MACE-MPA-0 (machine-learned potential) run on tetragonal Zn₂HgMgO₄ [#121] finished: ΔEf = -1.54 eV per atom
r2SCAN meta-GGA run on monoclinic Cd₆SSe₅ [#12] finished: ΔEf = -0.67 eV per atom
revPBE run on cubic perovskite barium zirconium oxide finished: ΔEf = -3.12 eV per atom; vs measured: formation enthalpy = -1780 kJ/mol (298 K, Barin's thermochemical tables)
r2SCAN+rVV10 run on monoclinic TlSb (thallium antimonide) [#12] finished: ΔEf = 0.01 eV per atom
DFT (PBEsol) run on rhombohedral Li₂KSb [#166] finished: ΔEf = -0.57 eV per atom
r2SCAN meta-GGA run on tetragonal Ti₂Si [#140] finished: ΔEf = -0.71 eV per atom
SevenNet-l3i5 (machine-learned potential) run on tetragonal Al₂Lu₆CO [#123], (2,2) superlattice finished: ΔEf = -0.96 eV per atom
AM05 run on orthorhombic CdAg₂SiSe₄ [#31] (remark: doubtful: it includes the strain energy of another functional's geometry) finished: ΔEf = -0.34 eV per atom
r2SCAN meta-GGA run on monoclinic Ni₅Fe₄ [#12] finished: ΔEf = -0.06 eV per atom
DFT-LDA run on BeZn3S4 [P-43m] finished: ΔEf = -0.96 eV per atom
PBE+U run on Eu3Si6N4O9 [P3] finished: ΔEf = -2.73 eV per atom
r2SCAN meta-GGA run on V20Si3C8P [P422], no spin finished: ΔEf = -0.64 eV per atom